DFT results

| Compound | Symmetry | System | Theory | Result | experimental value |
|---|---|---|---|---|---|
| Ba2MgSi2O7 | C2/c, monoclinic | (001)-oriented surface, terminated by O over Ba and SiO | r2SCAN | filled surface states above valence top 0.92 eV; empty surface states below conduction bottom 0.51 eV; tensile surface stress averaged over directions 0.7 N/m | - |
| Ir5CuZn6 intermetallic | Cmmm, orthorhombic | - | r2SCAN | formation energy -0.20 eV/atom | - |
| yttrium scandium oxide YScO3 | Imma, orthorhombic | - | PBEsol | lowest optical phonon at the zone centre (negative if imaginary) -105.7 cm⁻¹; mean electronic relative permittivity 4.764; long-wavelength refractive index (mean over directions) 2.183 | - |
| sodium cadmium phosphide NaCd4P3 | R-3m, rhombohedral | - | r2SCAN | computed band gap 0.39 eV | NaCd4P3 (R-3m): band gap 1.0 eV (nanostructure, diffuse reflectance) |